DFT results

crystal	space group	system	method	result	experiment
rhombohedral LaAlO<sub>3</sub>	-	temperature: 300, grain: 20	Boltzmann equation in PBEsol	isotropic average of κ<sub>ph</sub> at room temperature from the Peierls-Boltzmann equation at the PBEsol level 7.93 W/(m K); smallest principal value of the PBEsol BTE lattice thermal conductivity tensor at room temperature 7.24 W/(m K); ratio of highest to lowest directional lattice thermal conductivity at room temperature from the Boltzmann transport equation with PBEsol 1.28; mean relative phonon linewidth at room temperature (BTE, PBEsol) 2.3 %; relative contribution of phonon coherences to the lattice thermal conductivity at room temperature (BTE, PBEsol) 9 %; PBEsol mean LTC in 20 nm grains at room temperature from Boltzmann transport theory 5.77 W/(m K)	thermal conductivity 9 W/(m K) (295 K)
cubic CdSe	F-43m	temperature: 300, grain: 50	Boltzmann equation in PBEsol	isotropic average of κ<sub>ph</sub> at room temperature from the Peierls-Boltzmann equation at the PBEsol level 8.17 W/(m K); smallest principal value of the PBEsol BTE lattice thermal conductivity tensor at room temperature 8.17 W/(m K); ratio of highest to lowest directional lattice thermal conductivity at room temperature from the Boltzmann transport equation with PBEsol 1.00; mean relative phonon linewidth at room temperature (BTE, PBEsol) 2.7 %; relative contribution of phonon coherences to the lattice thermal conductivity at room temperature (BTE, PBEsol) 2 %; PBEsol mean LTC in 50 nm grains at room temperature from Boltzmann transport theory 2.60 W/(m K)	CdSe (wurtzite, P63mc): thermal conductivity 6.2 W/(m K) (single crystal)
Ba2YTaO6	I4/m	temperature: 300	Boltzmann equation in PBEsol	isotropic average of κ<sub>ph</sub> at room temperature from the Peierls-Boltzmann equation at the PBEsol level 1.40 W/(m K); smallest principal value of the PBEsol BTE lattice thermal conductivity tensor at room temperature 1.36 W/(m K); ratio of highest to lowest directional lattice thermal conductivity at room temperature from the Boltzmann transport equation with PBEsol 1.11; mean relative phonon linewidth at room temperature (BTE, PBEsol) 7.8 %; relative contribution of phonon coherences to the lattice thermal conductivity at room temperature (BTE, PBEsol) 34 %	-
BaSrBe<sub>4</sub>N<sub>4</sub>	I422	temperature: 300	Boltzmann equation in PBEsol	isotropic average of κ<sub>ph</sub> at room temperature from the Peierls-Boltzmann equation at the PBEsol level 8.25 W/(m K)	-